Simulation summary

According to r²SCAN, for the best-conducting or the mean polarisation, triclinic Sc4Se4S (P-1, no. 2) has a lowest plasmon excitation energy (polarization-averaged or polarized along the best-conducting direction) of 1.52 eV.
At the DFT (PBEsol) level, O3-NaRhO2 shows a Voigt–Reuss–Hill shear modulus of 70.06 GPa, a Hill Young's modulus EH of 177.9 GPa, an elastic constant C11 of 282.7 GPa, an elastic constant C12 of 91.76 GPa and an elastic constant C13 of 73.40 GPa.
At the r2SCAN meta-GGA level, cubic LiMgAgSn (F-43m, no. 216) shows a cell volume per atom of 19.2 Å³/atom.
According to MACE-MPA-0 (machine-learned potential), A15 V3Au has an E_f of -0.04 eV atom⁻¹.
At the PET-OMat-S (machine-learned potential) level, tetragonal ordered Mg0.5Hg0.5S (P-4m2, no. 115) shows an incompressibility of 52 GPa.
At the HSE06 with spin-orbit coupling level, LiPbH3 (Pm-3m) shows a theoretical Eg of 0.00 eV.
According to r²SCAN+rVV10, 1T-NbTe2 (P-3m1) has a density of 7.08 g/cc, a formation energy ΔEcp relative to the most competing phases of 33 meV atom⁻¹, an energy of cohesion of 4.44 eV atom⁻¹ and a N(EF) of 0.64 per eV per atom. When NbTe2 (C2/m) is measured, the density is 7.6 g/cm³.
According to r2SCAN meta-GGA, Cs4LuSc3O8 (P1) has a K of 46 GPa, a shear modulus G of 18 GPa and a tensile modulus of 49 GPa.
At the r2SCAN meta-GGA level, cubic strontium aluminum niobate (Fm-3m, no. 225) shows a cell volume per atom of 11.8 Å³/atom.
At the r²SCAN+D4 level, IrTeI (P-3) shows a density of 9.00 g/cc and a formation energy ΔEcp relative to the most competing phases of 65 meV atom⁻¹.
According to r²SCAN+U, orthorhombic Na2CaCrO4 (Pmn21, no. 31) (remark: the magnetic order is undecided) has a maximum local magnetic moment of 1.54 μB, a magnetization of 0.20 T and an energy of the lowest non-ferromagnetic order relative to the ferromagnetic state of 0.0 meV per magnetic atom.
According to HSE06 hybrid DFT, rhombohedral CdXe2Br2 (R-3m, no. 166) has a theoretical Eg of 4.49 eV.
According to r²SCAN+rVV10, C3Se2Cl4 (P21/m) has a cell volume per atom of 21.1 Å³/atom.
At the r²SCAN+rVV10 level, trigonal CuScS2 (P3m1, no. 156) shows a theoretical Eg of 1.06 eV. Experiment gives it a band gap of 1.8 eV (optical absorption).
At the DFT (PBEsol) level, K4ClF3 (Pm-3m) shows an E_f of -2.45 eV atom⁻¹.
At the r²SCAN+rVV10 level, rhombohedral Rb3Au3Sb2 (R-3m, no. 166) shows a density of 7.02 g/cc, a formation energy ΔEcp relative to the most competing phases of -35 meV atom⁻¹ and an energy of cohesion of 2.95 eV atom⁻¹.
According to PBEsol on HSE06 bands + spin-orbit coupling, BN (F-43m) (-1% uniaxial strain along [110]) has a direction-averaged μe at 300 K of 1234 cm²/(V s), an electron mobility parallel to the applied stress at 300 K of 1115 cm²/(V s), an average electron mobility perpendicular to the stress at 300 K of 1293 cm²/(V s), a directionally averaged hole mobility at 300 K of 502.9 cm²/(V s), a longitudinal hole mobility μh (along the stress, T = 300 K) of 824.9 cm²/(V s) and a μp (⊥ stress, avg., 300 K) of 341.9 cm²/(V s). In experiments on BN (cubic, F-43m), the hole mobility is 500 cm²/(V s) (300 K, p-type, acceptor concentration 5e18 cm-3). In experiments on unstrained BN (F-43m), the electron mobility is 825 cm²/(V s) (295 K, Hall mobility, Hall effect).
According to r2SCAN meta-GGA, KYGe4 (P-3m1) has a formation energy ΔEcp relative to the most competing phases of 12 meV atom⁻¹ and a N(EF) of 0.11 per eV per atom.
At the r²SCAN+U level, monoclinic Cs4Fe3I5O24 (P2, no. 3) shows a cell volume per atom of 14.9 Å³/atom.
At the r²SCAN, from the optical spectrum level, rhombohedral SrTaN2 (R-3m, no. 166) shows a Drude plasma frequency of 5.08 eV.
According to r²SCAN+U+rVV10, monoclinic SrFeAlO4 (C2/m, no. 12) has a cell volume per atom of 10.8 Å³/atom.
According to r2SCAN meta-GGA, rhombohedral InGaAsSb (R3m, no. 160) has an electronic DOS g(EF) of 0.068 states/eV per atom.
At the r2SCAN meta-GGA level, monoclinic iron(III) tantalate (C2/m, no. 12) shows a maximum local magnetic moment of 3.81 μB, a magnetization of 0.00 T and an energy of the lowest non-ferromagnetic order relative to the ferromagnetic state of -109.1 meV per magnetic atom. Experimentally, FeTaO4 (P42/mnm) has an ordered moment of 2.96 μB (for Fe, 77 K).
At the DFT (PBEsol) level, hexagonal TaMoC2 (P-6m2, no. 187) shows an elastic constant C13 of 165.4 GPa, an elastic constant C33 of 827.9 GPa, an elastic constant C44 of 171.1 GPa, a Poisson's ratio (Voigt–Reuss–Hill average) of 0.264, a polycrystalline longitudinal sound velocity of 7.140 km s⁻¹ and a polycrystalline shear wave velocity of 4.046 km s⁻¹.